Experimentally, PbF2 (Fm-3m) has a shear modulus of 22.97 GPa (fluorite, 300 K, Hill average of single-crystal elastic constants, ultrasonic pulse), a Young's modulus of 60.6 GPa (β), a Poisson's ratio of 0.333 (fluorite, 300 K, Hill average of single-crystal elastic constants, ultrasonic pulse), a C11 of 88.8 GPa (cubic, single crystal, 300 K) and a C12 of 47.1 GPa (at room temperature). When cubic PbF₂ is calculated with PBE+D3, the effective isotropic shear modulus μ is 22.9 GPa, the polycrystalline Young's modulus E is 62.0 GPa, the isotropic Poisson's ratio is 0.353, the stiffness matrix element C11 is 105 GPa, the stiffness matrix element C12 is 52.5 GPa and the stiffness matrix element C13 is 52.5 GPa. When AuFeO₄ (I4₁md) is calculated with r²SCAN+U, the Fe RMS displacement per axis at 0 K is 0.038 angstrom, the Au RMS displacement per axis at 0 K is 0.024 angstrom and the O RMS displacement per axis at 0 K is 0.056 angstrom. When C₁₀H₁₆CoO₁₀ (P1̄) is calculated with r²SCAN+U+rVV10 and HSE06, the total (electronic + ionic) dielectric constant is 4.5. When IrCdRbH₆ (F4̄3m) is calculated with DFT-r2SCAN, the frequency of the lowest Γ-point optical mode (negative values denote imaginary frequencies) is -45.44 cm-1.